crystal	space group	system	theory	remark	result
TiNi2Si6	No. 164	-	OFR2	-	E_f -0.3 eV per atom
Heusler Co2FeGe	-	-	r²SCAN	without LO-TO splitting	highest Γ-point phonon frequency 252 cm⁻¹
PON (phosphorus oxynitride)	No. 9	-	r²SCAN	-	m_e* (15° from [100]) 0.66 m₀; m_e* along b 0.77 m₀; electron effective mass in a direction tilted 15 degrees from the perpendicular to the ab plane 1.5 m₀
ZnAl4	No. 166	-	r²SCAN	-	modulus of rigidity 36.8 GPa; Young's modulus 97.4 GPa; Poisson ratio (ν) 0.32; ρ 3.67 g/cm3; bulk modulus of elasticity 92.1 GPa; universal anisotropy index A^U 0.04
Cs2Ba2USe6	No. 12	-	r²SCAN+rVV10	-	size of the Ba NMR quadrupolar coupling C_Q 34.9 MHz; max. NQR freq. (Ba) 17.7 MHz; V_zz(U) 1.25 ×10²¹ V/m²; η_Q(U) 0.78
Sr4CaMgAl4N8	No. 5	-	an estimate of Ce³⁺'s light (PBEsol ΔSCF and a learned potential's force constants)	-	estimated ΔE_Stokes(Ce³⁺) 0.25 eV; predicted full width at half maximum of each of the two Ce³⁺ emission sub-bands at 300 K 209 meV
CsCuScBr6	No. 1	-	HSE	-	computed E_g^dir 2.03 eV
α-yttrium fluorosulfide	No. 129	self-trapped hole (STH)	r²SCAN	-	polaron self-trapping energy 0.07 eV; energy level above the valence band maximum 0.71 eV; distortion energy E_dist 0.64 eV
ZnGa2ON2	P3m1	start: HSE06	G₀W₀@HSE06	-	lowest direct HSE06+G0W0 bandgap 2.86 eV; difference between the lowest direct and fundamental band gaps (E_dir − E_g) from G₀W₀ on top of HSE06 0.00 eV
Fe8Co2GaSn	No. 139	-	DFT-LDA	-	magnetization M 1.7 μB/atom
BiAgSeTe	No. 166	-	GAM	doubtful	directional harmonic mean hole mass ⟨1/m_h*⟩⁻¹ 0.453 m₀
MgPt2Al	No. 123	-	PET-OMAD-S (machine-learned potential)	-	G_VRH 72.02 GPa; Young's modulus (Voigt–Reuss–Hill average) 188.4 GPa; elastic constant C11 249.7 GPa; elastic constant C12 115.8 GPa; elastic constant C13 132.8 GPa; elastic constant C33 212.5 GPa
Na4Pm3YS8	No. 166	-	r²SCAN	-	energy above the hull (EAH) 3 meV/atom; ρ 3.81 g/cm3
V3SCl7	No. 8	-	r²SCAN+U+rVV10	-	Weiss constant θ 18 K
Sr2PdIn2Sn4	I4/mmm	-	GGA-PBEsol	without LO-TO splitting	highest Γ-point phonon frequency 162 cm⁻¹
Sr2InAlS5	No. 36	-	r²SCAN	-	mean polar LO phonon energy 29 meV
LuAl	No. 221	uniaxial strain ε = +1.6% along [001]	GGA-PBEsol	-	min. optical phonon freq. at Γ (imag. as negative) 241.6 cm⁻¹
AgHg2BS4	No. 31	-	r²SCAN	-	occupied S 3p band centre relative to the VBM -3.06 eV
Sn9Si7	No. 156	-	HSE	-	N(E) within ~0.4 eV of E_F 0.105 states/eV per atom
PtSe	No. 131	-	HSE06 + SOC	-	S_undoped(600 K) 119 uV/K; S_undoped(900 K) 26 uV/K
Ca2AlSi2	No. 127	-	r²SCAN	-	imaginary part of the interband dielectric function at 3 eV 19; imaginary part of the interband dielectric function at 5 eV 5.5
Au3Cu7Ga4	P-1	neutral Cu vacancy (next to 1 Au, 6 Cu and 4 Ga), 28-atom cell, from the pure elements	r²SCAN+SOC	doubtful: it includes the strain energy of another functional's geometry	formation energy 0.2 eV
BiFeO3 (bismuth ferrite)	No. 160	-	PBEsol+U	-	frequency of the most intense IR-active phonon 353 cm⁻¹; integrated IR intensity (strongest peak) 1431 km/mol; total IR intensity 5490 km/mol; highest polar LO phonon frequency 623 cm⁻¹
rutile MgF2	P42/mnm	S on F's site, in the growth that favours it most	r²SCAN with HSE06 band edges	further charges may be stable	charge-state +3 formation energy (E_F at the VB maximum) -4.89 eV; charge-state +2 formation energy (E_F at the VB maximum) -2.04 eV; charge-state 0 formation energy (E_F at the VB maximum) 3.15 eV; charge-state -1 formation energy (E_F at the VB maximum) 8.83 eV
InAlS3	No. 36	600 K	r²SCAN+rVV10	-	third-order anharmonic force in classically sampled thermal configurations as a percent of the harmonic force 23; 100 × τ_4ph⁻¹/τ_total⁻¹ for heat-carrying modes 14; percentage contribution of tunneling to thermal conductivity 16
C5H12Br3Cu2N	No. 2	-	r²SCAN+rVV10	-	bulk modulus B 16 GPa
GdAgGe	No. 189	-	HSE	-	θ_Debye 298 K
Pt5InTe	No. 123	-	r²SCAN	-	plasma frequency 4.87 eV; r.m.s. Fermi speed 6.22 ×10⁵ m/s; product of electrical resistivity ρ and carrier mean free path λ 13.8 ×10⁻¹⁶ Ω m²; min. plasma freq. 4.43 eV; plasma frequency along the direction where it is highest 5.64 eV; product of resistivity and electron mean free path along the most favourable axis 10.3 ×10⁻¹⁶ Ω m²
TaSi	No. 62	-	r²SCAN	-	ρ 11.45 g/cm3; E_coh 6.74 eV per atom; D(E_F) 0.47 per eV per atom
Hg2ZnSeTe2	No. 44	uniaxial strain ε = -2.4% along [100]	Stillinger-Weber (force field)	without LO-TO splitting	highest Γ-point phonon frequency 298 cm⁻¹
RbSrCl3	R-3	-	HSE	doubtful	directional harmonic mean hole mass ⟨1/m_h*⟩⁻¹ 2.277 m₀
V6Cr5Mn	No. 71	-	r²SCAN + SOC	-	MCA constant 0.0072 MJ/m³; magnetocrystalline anisotropy (MCA) 0.0006 meV per magnetic atom; spin contribution to the magnetization 0.26 T